First-principles data

- Na3ScCl6 (P21/c): r²SCANh theoretical width of the largest electronic gap close to E_F 5.417 eV, theoretical E_gap (HOMO-LUMO) 5.417 eV
- RbMgHBr2 (Pmmm), neutral Br vacancy, 30-atom cell: RPBE (remark: doubtful: a missing or small moment may come from starting with too little spin, or none) theoretical width of the largest electronic gap close to E_F 3.278 eV, theoretical E_gap (HOMO-LUMO) 0.000 eV
- diamond cubic Si (Fd-3m), neutral H interstitial, 32-atom cell: PBEsol theoretical width of the largest electronic gap close to E_F 0.225 eV, theoretical E_gap (HOMO-LUMO) 0.000 eV [experiment: undoped Si (diamond cubic, Fd-3m): band gap 1.17 eV (0 K, literature experimental gap versus temperature)]
- Mg2SeTe (Pmn2_1): HSE06@PBE theoretical width of the largest electronic gap close to E_F 2.729 eV, theoretical E_gap (HOMO-LUMO) 2.729 eV